First-principles data

Sc5AsO4 [Immm] | DFT-PBEsol | atomic volume 12.7 Å³/atom
Ti3Cu4Zn2 [Cccm] | DFT (r2SCAN) | atomic volume 13.4 Å³/atom
Ce2PdGa10 [I4/mmm] | DFT (r2SCAN) | atomic volume 19.3 Å³/atom
As [Pm-3m] | DFT (LDA) | atomic volume 20.1 Å³/atom; vs experiment: As (R-3m): volume 21.53 Å³/atom (diffraction)